Ce(GeRu)2 (I4/mmm, 10 atoms per cell, polycrystal, X-ray diffraction) was studied experimentally, and its unit cell volume equals 183.1 Å³.

As measured, LaRh2As2 (tetragonal CaBe2Ge2-type, P4/nmm, 10 atoms per cell, powder XRD) is found to have a unit cell volume of 183.8 Å³.

As measured, PdO (tetragonal, P42/mmc, 4 atoms per cell, 493 K) is found to have a unit cell volume of 49.86 Å³.

CePt3B (tetragonal, P4mm, Z = 1, 298 K, X-ray powder diffraction) was studied experimentally, and its unit cell volume equals 81.3 Å³.

As measured, La2CuO4 (tetragonal I4/mmm, I4/mmm, Z = 2, single crystal, 528 K, X-ray four-circle diffraction) is found to have a unit cell volume of 192.1 Å³.

As measured, CuAs2O4 (trippkeite, P42/mbc, Z = 4) is found to have a unit cell volume of 411.4 Å³.

As measured, K2PbS2O8 (R-3m, hexagonal axes, 39 atoms per cell, diffraction) is found to have a unit cell volume of 546 Å³.

As measured, BaGe2S5 (cubic, Fd-3m, 128 atoms per cell) is found to have a unit cell volume of 3307 Å³.

As measured, La2Hf2O7 (pyrochlore, Fd-3m, Z = 8, powder, calcined at 1300 °C, synchrotron XRD) is found to have a unit cell volume of 1247 Å³.

Ba7B12Ir12 (R-3m, hexagonal axes, 93 atoms per cell, diffraction) was studied experimentally, and its unit cell volume equals 1677 Å³.

As measured, NdOCl (PbFCl type, P4/nmm, Z = 2) is found to have a unit cell volume of 109.5 Å³.

InP (zincblende, F-43m, 8 atoms per cell) was studied experimentally, and its unit cell volume equals 201.8 Å³.